Compound & Symmetry & System & Method & Remark & Result & expt. \\
\hline
Br6 Cu2 Zr1 & R$\bar{3}$ & - & r²SCAN+D4 & - & theoretical band gap 1.48 eV & - \\
Ce1 Fe1 Si1 & P4/nmm & spin-restricted & r2SCAN & - & atomic volume 18.1 Å³/atom & - \\
Al2 H8 Mg1 & P2 & - & r²SCAN+rVV10 & - & heat of formation -0.11 eV per atom & Al2 H8 Mg1 (P-3m1): formation enthalpy -70.6 kJ/mol (at 298.15 K) \\
BaTa2O6 & C2/m & - & PBE & - & atomic volume 16.1 Å³/atom & - \\
Ba2 H1 Si1 & Pmn2$_1$ & - & r2SCAN & - & net spin moment 0.00 Bohr magnetons per atom & - \\
O4 Pb1 Pt1 & P2$_1$/m & - & HSE06 & - & net spin moment 0.00 Bohr magnetons per atom & - \\
K3VO3(OH) & P21/m & - & r²SCAN+U+rVV10 & the magnetic order is undecided & net spin moment 0.11 Bohr magnetons per atom & - \\
SnS, doped with 10^19.85 cm⁻³ Na, grown at 450 °C with anion share 1 & - & - & r²SCAN & - & decimal logarithm of the hole number density per cubic centimetre 20.04; log10 of the compensating charge density in e/cm³ 13.44; log₁₀(solubility/cm⁻³) 20.40; chemical-potential supersaturation -0.178 eV & - \\